Simulation summary

Experiment gives RuAl (Pm-3m) a bulk modulus of 208 GPa (polycrystal, experimental column of Table 8). With PET-OMAD-S (machine-learned potential), we obtain for cubic RuAl [P2_13, no. 198] a bulk modulus of 193 GPa.
With r²SCAN, we obtain for orthorhombic Li2Zn2TlP3 [Imm2, no. 44] a net moment of 0.00 μB/atom.
Calculations on trigonal VNbC [P3m1, no. 156] with LDA yield a calculated band gap of 0.00 eV.
With GGA-PBEsol, we obtain for tetragonal IrPtSi2 [P4/mmm, no. 123] (constrained to the IrPtAl2 lattice) a mean distance to the nearest neighbour of 2.622 Å and a mean distance from the Si site to its 12 nearest neighbours of 2.716 Å.
With r²SCAN, we obtain for rhombohedral LiMg7Si3P [R3m, no. 160] a net moment of 0.00 μB/atom.
With r2SCAN+rVV10, we obtain for orthorhombic K3PtAs [Cmcm, no. 63] a density of 4.03 g/cm³, an energy above competing phases of 138 meV/atom, a cohesive energy of 2.70 eV/atom and a states at Fermi level of 0.19 per eV per atom.
Calculations on Tl in Ir at 800 °C with LDA yield an exchange barrier of 0.557 eV, an attempt frequency of 2.12 THz, an activation energy of the solute's diffusion of 3.67 eV and a log10 of the solute's D in cm²/s of -20.01.
With GGA-PBEsol, we obtain for hexagonal ordered Ta0.5Nb0.5N [P-6m2, no. 187] (constrained to the TaNbC2 lattice) a calculated band gap of 0.00 eV.
With GGA-PBEsol, we obtain for hexagonal CuS [P6_3/mmc, no. 194] a resistivity times mean free path, ρλ (in the basal plane) of 10.46 10⁻¹⁶ Ω m² and a resistivity times mean free path, ρλ (along c) of 5.112 10⁻¹⁶ Ω m².
Calculations on monoclinic Tl2NiCoCl6 [P2_1/c, no. 14] with r2SCAN+U+rVV10 yield a density of 5.44 g/cm³ and an energy above competing phases of 28 meV/atom.
With HSE, we obtain for monoclinic Ho2HgO4 [C2/m, no. 12] (remark: 4f levels left out) a calculated least direct gap of 3.89 eV.
Calculations on Lu2VPO8 [I-4m2] with LDA yield a transverse speed of sound in a polycrystal of 3.162 km/s and an elastic Debye temperature of 464.8 K.
With r2SCAN+rVV10, we obtain for LaAc4 [P63/mmc] a density of 8.08 g/cm³ and a cohesive energy of 3.91 eV/atom.
With r²SCAN, we obtain for rhombohedral Ti7C [R3m, no. 160] a density of 4.55 g/cm³, an energy above competing phases of 39 meV/atom, a cohesive energy of 5.29 eV/atom and a states at Fermi level of 0.68 per eV per atom.
With r²SCAN, we obtain for tetragonal AlIn2N2P [I-4m2, no. 119] a volume of 16.2 Å³/atom.
Calculations on D019 Ti3Ga [P63/mmc] with PBEsol with the coupling to phonons yield a Sommerfeld coefficient γ of 6.43 mJ/(mol K²).